With r2SCAN meta-GGA, we obtain for Nb15Co (Cmmm) (+1.6% uniaxial strain along [010]) a lattice constant a of 6.507 Å, a lattice constant b of 9.517 Å, a lattice constant c of 9.057 Å, a density of 8.601 g/cm³, a mean distance to the nearest neighbour of 2.763 Å and a shortest distance from Nb to its first shell of neighbours of 2.707 Å. Calculations on Al2GaInN4 (R-3m, #166) (+2% biaxial strain in the (0001) plane) with r2SCAN meta-GGA yield a lattice constant a of 3.059 Å, a lattice constant c of 29.48 Å, a density of 6.143 g/cm³, a mean distance to the nearest neighbour of 2.120 Å, a shortest distance from N to its first shell of neighbours of 2.081 Å and a longest distance from N to its first shell of neighbours of 2.284 Å. Calculations on BiPd2O4 (P-1, #2) with r2SCAN meta-GGA yield a lattice constant a of 5.734 Å, a lattice constant b of 6.070 Å and a lattice constant c of 6.440 Å. With r2SCAN meta-GGA, we obtain for AgH2OCl (Pmma, #51) (+1% biaxial strain in the (001) plane) a lattice constant a of 6.237 Å, a lattice constant b of 4.114 Å, a lattice constant c of 5.429 Å, a density of 3.846 g/cm³, a mean distance to the nearest neighbour of 1.528 Å and a shortest distance from Cl to its first shell of neighbours of 2.225 Å. With r2SCAN meta-GGA, we obtain for AuLuSi (P-6m2, #187) (+0.75% uniaxial strain along [0001]) a lattice constant a of 4.274 Å, a lattice constant c of 7.259 Å, a density of 11.57 g/cm³, a mean distance to the nearest neighbour of 2.652 Å, a shortest distance from Lu to its first shell of neighbours of 2.918 Å and a longest distance from Lu to its first shell of neighbours of 3.629 Å. Experimentally, unstrained AuLuSi (P-6m2) has a = 4.267 Å (single crystal, single-crystal diffractometry). Calculations on Mo3S4Se2 (Cm, #8) with HSE06+D3 yield a lattice constant a of 15.65 Å, a lattice constant b of 3.178 Å, a lattice constant c of 7.316 Å, a density of 5.738 g/cm³, a mean distance to the nearest neighbour of 2.408 Å and a β of the conventional cell of 114.0 °. Calculations on rock-salt LiI with vdW-DF3-opt2 yield a lattice constant a of 5.934 Å. In experiments on it, a = 6.012 Å (300 K). With DFT (PBEsol), we obtain for an As-on-Ni substitution in NiBaO3 (P63mc, #186) (1 in 6) a lattice constant a of 5.605 Å, a lattice constant c of 4.837 Å, a mean distance from the doped site to its 6 nearest neighbours of 1.850 Å and a change in volume per atom of 1.575 %. With MS2, we obtain for WNiO4 (P2/c, #13) a lattice constant a of 4.576 Å, a lattice constant b of 5.650 Å, a lattice constant c of 4.895 Å and a cell angle β of 89.93 degrees. In experiments on it, a = 4.599, b = 5.664 Å (monoclinic wolframite, 300 K, powder XRD, on the paper's own axes). With LAK, we obtain for trirutile CoSb2O6 a lattice constant a of 4.702 Å and a lattice constant c of 9.418 Å. As measured, CoSb2O6 (P42/mnm) has a = 4.64, c = 9.25 Å (trirutile). With r2SCAN meta-GGA, we obtain for Li2RbCsS2 (P4mm, #99) a lattice constant a of 4.429 Å, a lattice constant c of 7.626 Å, a density of 3.290 g/cm³ and a mean distance to the nearest neighbour of 2.823 Å. Calculations on TiNi2Ga (P4/mmm) (+0.8% biaxial strain in the (001) plane) with r2SCAN meta-GGA yield a lattice constant a of 3.046 Å, a lattice constant c of 5.530 Å, a density of 7.605 g/cm³, a mean distance to the nearest neighbour of 2.553 Å, a shortest distance from Ni to its first shell of neighbours of 2.546 Å and a longest distance from Ni to its first shell of neighbours of 3.046 Å. Calculations on D022 TaPd3 (I4/mmm) with DFT (PBEsol) yield a lattice constant a of 3.875 Å and a lattice constant c of 7.954 Å. Experimentally, it has a = 3.88, c = 7.978 Å (D022). Calculations on KB3S5 (P1, #1) with HSE06 hybrid DFT yield a lattice constant a of 5.473 Å, a lattice constant b of 6.059 Å, a density of 1.999 g/cm³, a mean distance to the nearest neighbour of 1.979 Å, a shortest distance from B to its first shell of neighbours of 1.764 Å and a longest distance from B to its first shell of neighbours of 1.947 Å. With r2SCAN meta-GGA, we obtain for Ba2SrSO6 (Fm-3m) a lattice constant a of 8.183 Å, a density of 5.943 g/cm³, a mean distance to the nearest neighbour of 2.009 Å, a shortest distance from Sr to its first shell of neighbours of 2.396 Å and a longest distance from Sr to its first shell of neighbours of 2.396 Å. With r2SCAN meta-GGA, we obtain for ZnMg5O6 (P-4m2, #115) (at 1.5 GPa) a lattice constant a of 5.548 Å, a lattice constant c of 5.539 Å, a density of 2.755 g/cm³, a mean distance to the nearest neighbour of 1.956 Å, a shortest distance from Zn to its first shell of neighbours of 1.979 Å and a longest distance from Zn to its first shell of neighbours of 1.979 Å. Calculations on a Si-on-O substitution (site 1 of 2) in h-WO3 (P6/mmm, #191) (5.56% Si) with DFT (PBEsol) yield a lattice constant a of 7.443 Å, a lattice constant c of 3.779 Å, a mean distance from the doped site to its 2 nearest neighbours of 1.793 Å and a change in volume per atom of 0.845 %. With r2SCAN meta-GGA, we obtain for AlZnPS (R3m, #160) a lattice constant a of 3.843 Å, a lattice constant c of 18.75 Å, a density of 3.228 g/cm³ and a mean distance to the nearest neighbour of 2.317 Å. With r2SCAN meta-GGA, we obtain for CuLa2LiO2S2 (P-4m2, #115) a lattice constant a of 3.995 Å and a lattice constant c of 8.557 Å. Calculations on a (10-11) surface slab of Ni7Nb6 (about 8 Å thick) with DFT (PBEsol) yield a lattice constant a of 4.819 Å, a lattice constant b of 17.60 Å, a mean distance to the nearest neighbour of 2.491 Å and a height between the outermost atoms of 7.491 Å. With HSE06 hybrid DFT, we obtain for La2PbTiO6 (R-3) a lattice constant a of 6.075 Å, a lattice constant c of 14.05 Å, a density of 6.978 g/cm³ and a mean distance to the nearest neighbour of 2.104 Å. With HSE06 hybrid DFT, we obtain for Al2Ga2BN5 (Imm2, #44) a lattice constant a of 2.994 Å, a lattice constant b of 2.998 Å, a lattice constant c of 21.75 Å, a density of 4.665 g/cm³ and a mean distance to the nearest neighbour of 1.827 Å. With r²SCAN+D3(BJ), we obtain for SnHf4S10 (C2/m, #12) a lattice constant a of 13.32 Å, a lattice constant b of 3.625 Å, a lattice constant c of 13.96 Å, a density of 5.689 g/cm³, a mean distance to the nearest neighbour of 2.526 Å and a β of the conventional cell of 92.81 °.